Computed values

DFT-r2SCAN run on Zn2MnPd2O8 [C2/m] finished: C11 = 194 GPa, C12 = 82.8 GPa, C13 = 123 GPa, C22 = 311 GPa, C23 = 113 GPa, C33 = 261 GPa
DFT-r2SCAN run on CuGaSeS [Cc, #9] finished: phonon cutoff frequency = 367 cm^-1, frequency of the uppermost LO branch as q → 0 = 367 cm^-1, centroid of the phonon DOS = 186 cm^-1, first-moment Debye temperature = 356 K, maximum phonon gap = 26 cm^-1, vibrational zero-point energy = 34.5 meV per atom
r²SCAN-L run on Fe-Pt-Pd compound FePt4Pd [P4/mmm, #123], two-up, one-down spin sequence finished: DOS near E_F (about ±0.4 eV) = 1.205 states/eV per atom, DOS spin polarization near E_F = -2.26 %, maximum atom-resolved spin moment = 3.062 μB, energy difference E − E(ferromagnetic start) = 113.3 meV per Fe atom
r²SCAN+rVV10 run on C4H21NO6 [P21/m, #11] finished: distance to the convex hull = 41 meV per atom, cohesive energy = 3.85 eV/atom, volumetric mass density = 1.23 g/cm3
DFT-r2SCAN run on barium actinium beryllium sulfide (BaAc2BeS5) [I4/mcm, #140] finished: C11 = 107 GPa, C12 = 41.2 GPa, C13 = 41.3 GPa, C33 = 111 GPa, C44 = 42.1 GPa, C66 = 42.6 GPa
MACE-MPA-0 (machine-learned potential) run on copper cadmium lead telluride (Cu2CdPbTe4) [I-42m, #121] (remark: without LO-TO splitting) finished: ω_max(Γ) = 155 cm^-1
DFT-r2SCAN run on bismuth copper tin sulfide (BiCuSnS4) [Imma, #74] finished: Bi 6s projected DOS at the Fermi level (states/eV per Bi atom) = 0.023, Bi 6p projected DOS at the Fermi level (states/eV per Bi atom) = 0.001, Cu 3d projected DOS at the Fermi level (states/eV per Cu atom) = 0.043, Sn 5s projected DOS at the Fermi level (states/eV per Sn atom) = 0.007, Sn 5p projected DOS at the Fermi level (states/eV per Sn atom) = 0.001, S 3p projected DOS at the Fermi level (states/eV per S atom) = 0.035
DFT-r2SCAN run on platinum copper boride (Pt6Cu5B) [Immm, #71] finished: ħω_p = 5.08 eV, root-mean-square Fermi velocity = 5.32 ×10⁵ m/s, product of resistivity and mean free path = 11.3 ×10⁻¹⁶ Ω m², lowest free-carrier plasma energy = 4.65 eV, maximum Drude plasma frequency = 5.58 eV, best-axis ρλ = 9.71 ×10⁻¹⁶ Ω m²
r²SCAN+rVV10 run on Sb4Te3 [R-3m, #166], at 300 kelvin finished: third- to second-order force ratio F_3/F_2 in percent at classical thermal displacements = 21, % of heat-carrying phonon scattering from 4ph processes = 12, Wigner coherence term as a percentage of total κ_L = 15
PET-OMat-S (machine-learned potential) run on strontium zinc gallium germanide (Sr2ZnGa4Ge3) [P-4m2, #115], neutral germanium vacancy (V_Ge) (4-fold site), relative to the pure elements, supercell of 40 atoms finished: energy of formation = 0.21 eV
DFT-r2SCAN run on Sr-Cu-Ga compound Sr3Cu2Ga4 [C2/m, #12], (001)-oriented surface, top layer Ga, then Sr finished: displacement of surface gallium atoms away from the middle of the slab = -0.19 angstrom
r²SCAN+rVV10 run on a-Ta0.4Si0.39Hf0.21O2.2 (remark: a learned potential made the glass) finished: harmonic phonon specific heat at 100 K = 0.145 kJ/(kg K), harmonic phonon specific heat at 150 K = 0.215 kJ/(kg K), harmonic phonon specific heat at 200 K = 0.271 kJ/(kg K), harmonic phonon specific heat at 250 K = 0.316 kJ/(kg K), harmonic phonon specific heat at 300 K = 0.351 kJ/(kg K), harmonic phonon specific heat at 400 K = 0.400 kJ/(kg K)
r²SCAN+rVV10 run on strontium gallium oxide (Sr2Ga2O5) [Pbca, #61], (101)-oriented surface finished: E_surf = 1.30 J m⁻²
DFT-r2SCAN run on platinum gold germanide (Pt2AuGe4) [C2/m, #12] finished: density of states at the Fermi level = 0.29 per eV per atom
RPBE run on Gd-Pd compound GdPd [Cmcm, #63] finished: cell volume per atom = 24.1 A^3/atom [observed: volume 22.41 Å³/atom (diffraction)]
DFT-PBEsol run on Ta2MoCo8Ni [P3m1], neutral Ta vacancy (next to 10 Co, 3 Ni and 3 Ta), 36-atom cell, from the pure elements finished: energy of formation = 4.04 eV
SevenNet-0 (machine-learned potential) run on titanium zinc indium nitride (Ti4ZnInN2) [P-6m2, #187] finished: lowest Γ-point phonon frequency excluding acoustic modes (imaginary reported as negative) = 63.50 cm^-1
r²SCAN+rVV10 run on CsAlSbH [R3m, #160] finished: B/G = 1.61, speed of longitudinal sound waves = 3.64 km/s, transverse speed of sound = 2.12 km/s, Debye-averaged speed of sound = 2.35 km/s, θ_Debye = 228 K, minimum lattice contribution to the thermal conductivity = 0.47 W/m·K
r²SCAN+D3(BJ) run on magnesium zinc telluride (Mg3Zn2Te5) [I-4m2, #119], +1.5% axial strain in the [001] direction finished: calculated minimum vertical band gap = 2.223 eV
PET-MAD-S 1.6+D3(BJ) (machine-learned potential) run on Mg5ZnO6 [P-3m1], at 10 GPa finished: Tr(κ_L)/3 at 300 K = 26.93 W/m·K, phonon thermal conductivity perpendicular to the c-axis at 300 K = 31.79 W/m·K, phonon thermal conductivity along the c-axis at 300 K = 17.23 W/m·K, isotopically pure lattice thermal conductivity κ_pure at 300 K, averaged over x, y and z = 29.79 W/m·K
DFT-r2SCAN run on La-Mg-Pd-Ag compound LaMgPdAg [R3m, #160] finished: spectral width of the indefinite-permittivity range = 0.00 eV, absorptive part ε_2 of the interband dielectric function averaged from 800 to 2500 nm = 26
r²SCAN+rVV10 and r²SCAN run on Ba4Ga4SnSe12 [P-421c] finished: Fröhlich coupling constant α for holes = 3.78, hole-polaron binding energy E_b = 80 meV, hole-polaron mass m_pol = 13 m0, average LO phonon energy = 20 meV
MACE-MPA-0 (machine-learned potential) run on Ba2SbBr [P4/mmm, #123] finished: lowest Γ-point phonon frequency excluding acoustic modes (imaginary reported as negative) = 40.39 cm^-1
r²SCAN+rVV10 run on C12H12N10O10S2Zn [P-1, #2] finished: bulk elastic modulus = 18 GPa